DFT results

Calculations on ScTaP (space group Pnma) with DFT (r2SCAN) yield a quadrupole coupling size (Ta) of 607 MHz, a highest NQR line (Ta) of 130 MHz, a field gradient Vzz (P) of 2.15 ×10²¹ V/m² and a field gradient's asymmetry (P) of 0.31. Calculations on orthorhombic CdTiO3 (space group Pnma, no. 62) with DFT (r2SCAN) yield a lattice constant a of 5.438 Å, a lattice constant b of 7.641 Å, a lattice constant c of 5.322 Å, a density of 6.255 g/cm³ and a mean distance to the nearest neighbour of 2.028 Å. In experiments on it, a = 5.422, b = 7.619, c = 5.307 Å (300 K, high-resolution neutron powder diffraction, on the paper's own axes) and the density is 6.5 g/cm³ (orthorhombic, 298 K). Calculations on TaMo3B2C2 (space group Amm2) with DFT (r2SCAN) yield a resistivity times mean free path along worst axis of 33.4 ×10⁻¹⁶ Ω m². Calculations on V3Mn4Co (space group P4/mmm, no. 123) with DFT (r2SCAN) yield a bulk modulus of 114 GPa.